Computed values

PBEsol+DMFT at 600 K, paramagnetic gives LaNiO3 (space group R-3c) (double counting: following, kelvin: 600) a band gap of the paramagnetic state from DMFT of 0.0 eV, a ratio of the DMFT effective mass to the band mass of 2.9, a γ_DMFT per f.u. of 11.7 mJ/(mol K²), a largest dynamically screened local magnetic moment along a single axis in the paramagnetic phase (DMFT) of 0.6 Bohr magnetons and a maximum DMFT instantaneous local moment √⟨m_z²⟩ of 1.38 Bohr magnetons. In the lab, LaNiO3 (R-3c) shows a band gap of 0 eV (a metal, no gap) and a Sommerfeld coefficient of 11.7 mJ/(mol K²) (on a single crystal).